Calculated properties

- As8 B2 Ga3 In3 (Pm), Mg on the In site (site 1 of 3), 1 in 6: r2SCAN+D3(BJ)-ATM calculated gap between filled and empty levels 0.000 eV
- Fe4 Ga1 Sc1 (F-43m), Nb on the Sc site, 1 in 4: r2SCAN meta-GGA substitution energy 0.33 eV
- Ca4 In3 Pd1 (P4/mmm): r2SCAN meta-GGA calculated band gap 0.00 eV
- Zr2Cu5Zn5 (Pmmm): r2SCAN meta-GGA nearest neighbours (Cu–Zn) 2.42 Å, nearest neighbours (Zn–Zn) 2.46 Å, nearest neighbours (Cu–Cu) 2.49 Å, nearest neighbours (Zr–Cu) 2.83 Å
- Ca3 Ga7 Pd4 (C2/m): r2SCAN meta-GGA states at the Fermi level per eV per atom of its element (Ca 3d) 0.28, states at the Fermi level per eV per atom of its element (Pd 4d) 0.18, states at the Fermi level per eV per atom of its element (Ga 4s) 0.049, states at the Fermi level per eV per atom of its element (Ga 4p) 0.37
- Ba2 F6 Zn1 (Cmce), (001) surface plane, terminated by half a layer of F over F, from the bulk band edges: HSE06 hybrid DFT surface ionization energy 8.61 eV
- Ag4 Mg4 Sr3 (Immm): r2SCAN meta-GGA unscreened plasma energy of free electrons 4.05 eV, least unscreened plasma energy over polarisations 3.67 eV, lowest plasmon 4.89 eV, width of clear window above plasmon 0.00 eV, plasmonic quality −ε1/ε2 at 633 nm 1.5, sunlight absorbed by an opaque piece 24 %
- Ga1 Mg2 N4 Sb1 (Pmn2_1): r2SCAN meta-GGA (remark: signs depend on the cell's orientation) electrons' part of the Pockels coefficient (r33) -0.01 pm/V, electrons' part of the Pockels coefficient (r13) 0.00 pm/V, electrons' part of the Pockels coefficient (r23) -0.35 pm/V, electrons' part of the Pockels coefficient (r51) 0.00 pm/V, electrons' part of the Pockels coefficient (r42) -0.32 pm/V
- monolayer GaS/Ti2CCl2: r2SCAN+rVV10 unrelaxed work of separation 0.232 J/m², spacing 3.42 Å, work function of the contact 4.54 eV, change of vacuum level on adding the sheet 0.0389 eV
- Na3CoO3 (P-1), (100) surface, ending in Na over Na and 2 O: r2SCAN+U surface energy 0.56 J/m²
- Br6 Cs2 Li1 Ru1 (P-3m1): r2SCAN+rVV10 volume 30.2 Å³ per atom
- Lu1 Po6 Rb3 Sc2 (C2/m): DFT (PBEsol) (remark: doubtful: it relaxed to a cell whose proportions differ from the given one's by over 8%) formation energy -1.00 eV per atom
- Cu1 Ge1 Pd1 (C2/m): r2SCAN meta-GGA absorption of a small sphere in water (400 to 700 nm) 17 μm²/μm³, absorption of a small sphere in water (700 to 1350 nm) 4.3 μm²/μm³
- Ge1 In2 Se1 (I-42d), In vacancy defect, in the growth that favours it most: r2SCAN+rVV10 with HSE06 band edges (remark: further charges may be stable) formation energy with Fermi level at valence band top (charge +1) 1.95 eV, formation energy with Fermi level at valence band top (charge -1) 2.68 eV, formation energy with Fermi level at valence band top (charge -2) 3.54 eV, formation energy with Fermi level at valence band top (charge -3) 4.51 eV
- Fe5 Hf1 (F-43m), +1% biaxial strain in the (001) plane: DFT (PBEsol) density 10.05 g/cm³, mean distance to the nearest neighbour 2.485 Å, shortest distance from Hf to its first shell of neighbours 2.763 Å, longest distance from Hf to its first shell of neighbours 2.907 Å, strain normal to the (001) plane -0.917 %
- Ag1 Rb3 Se2 (R-3c): r2SCAN+rVV10 gap slope with pressure 103 meV/GPa, calculated gap slope with log volume -1.86 eV, calculated least direct gap slope with log volume -1.86 eV, hydrostatic bulk modulus 18.0 GPa
- Ba1 Co4 Dy1 O7 (Cmc2_1): r2SCAN+U mean Bader basin volume (Ba) 24.8 Å³, mean Bader basin volume (Dy) 13.4 Å³, mean Bader basin volume (Co) 10.6 Å³, mean Bader basin volume (O) 14.0 Å³
- potassium calcium iodide (Cmcm): r2SCAN+rVV10 formation energy -1.80 eV per atom
- As2 C3 Zr5 (R-3m): r2SCAN meta-GGA mean Bader charge (Zr) 1.85 e, mean Bader charge (C) -2.12 e, mean Bader charge (As) -1.43 e
- Be1 Hg3 S4 (I-42m), (110) surface plane: r2SCAN meta-GGA surface energy 0.33 J/m²
- a-Hf-Zr-O (cation ratio Hf:Zr = 87:13): r2SCAN+rVV10 (remark: a learned potential made the glass) Cahill-Pohl minimum thermal conductivity at 300 K 0.92 W/(m K), Cahill-Pohl minimum thermal conductivity at high temperature 1.0 W/(m K), longitudinal speed of sound 4.83 km/s, transverse speed of sound 2.52 km/s
- Tc1 Zr4 (I4/m): r2SCAN meta-GGA formation energy -0.20 eV per atom
- Mn1 Ni4 Sb1 (C2/m): r2SCAN meta-GGA states at Fermi level with spin-orbit coupling 0.50 per eV per atom
- lutetium oxyselenide (P6_3/mmc): r2SCAN+SOC r2SCAN gap with the coupling 2.31 eV
- A15 Ti3Pd: r2SCAN meta-GGA (remark: the magnetic order is undecided) magnetic moment 0.13 μB per atom
- Cd4 Hg1 Se5 (R3m): HSE06+SOC undoped conductivity over relaxation time (600 K) 0.00074 ×10¹⁸ per Ω m s, undoped conductivity over relaxation time (900 K) 0.022 ×10¹⁸ per Ω m s
- iron(III) phosphite (P6_3/m), at 300 K: r2SCAN+U frequency below which heat is carried (50%) 53 cm-1
- Ge1 Rh3 Zn2 (Cmmm): r2SCAN meta-GGA (remark: metallic, and in good metals electrons carry most of the heat) bulk over shear modulus 2.41, longitudinal sound speed 5.47 km/s, transverse sound speed 2.83 km/s, mean sound speed 3.17 km/s, Debye temperature 397 K, minimum lattice thermal conductivity 1.1 W/(m K)
- As1 Cs2 Li1 O4 (Cmc2_1), at 300 K: r2SCAN meta-GGA lattice thermal conductivity (a) 1.4 W/(m K), lattice thermal conductivity (b) 0.66 W/(m K), lattice thermal conductivity (c) 0.93 W/(m K)
- Co2 Ge1 Mn1 (Fm-3m): r2SCAN+SOC orbital moments (spins along a, Co) 0.021 μB, orbital moments (spins along a, Mn) 0.012 μB
- La2 Te1 (Pnma): DFT (PBEsol) magnetic moment 0.00 μB per atom
- CuSeO4 (Pnma): r2SCAN meta-GGA (remark: Some of its fitted couplings may be false, so none of these values can be relied on) Neel temperature 34 K, mean field temperature 55 K, Curie Weiss temperature -49 K, magnon bandwidth 30 meV, fastest magnon speed 16 km/s; vs observed: Néel temperature = 34 K (on a powder)